Calculated properties

Q: What does r2SCAN+rVV10 give for BaZr4Te8 [P-3m1]?
A: The atomic volume is 36.6 Å3/atom.

Task: estimate the rVV10 result for BiSbS2Br2 [P-1].
Answer: atomic volume 28.2 Å3/atom

Task: estimate the r²SCAN result for NaCuSe [Cmcm].
Answer: atomic volume 21.7 Å3/atom
When NaCuSe (P4/nmm) is measured, the volume is 19.11 Å³/atom (diffraction).

Task: estimate the r²SCAN result for Zn(NH2)F [Pna21].
Answer: atomic volume 9.8 Å3/atom

Task: estimate the PBEsol result for chalcopyrite ZnSiP2 [I-42d] (-2.4% biaxial strain in the (110) plane).
Answer: atomic volume 18.1 Å3/atom

Q: What does MEAM (force field) give for MnFe3Co3 [Fmm2] (+1.2% uniaxial strain along [010])?
A: The atomic volume is 11.5 Å3/atom.

Q: What does r²SCAN give for Y6IrCu5 [Cmmm]?
A: The atomic volume is 20.6 Å3/atom.

Task: estimate the CHGNet 0.3.0 (machine-learned potential) result for AgAlGeO4 [I-4] (+1.2% biaxial strain in the (001) plane).
Answer: atomic volume 15.0 Å3/atom

Q: What does r²SCAN give for sodium tellurite [P2_1/c]?
A: The atomic volume is 14.4 Å3/atom.
In the lab, it shows a volume of 14.67 Å³/atom (diffraction).

Task: estimate the PBEsol result for CrV2MoO6 [R3].
Answer: atomic volume 9.6 Å3/atom

Q: What does PBEsol give for La2SeO [P4/mmm]?
A: The atomic volume is 22.7 Å3/atom.

Q: What does HSE06 give for Ca6PtAg [Amm2]?
A: The atomic volume is 33.4 Å3/atom.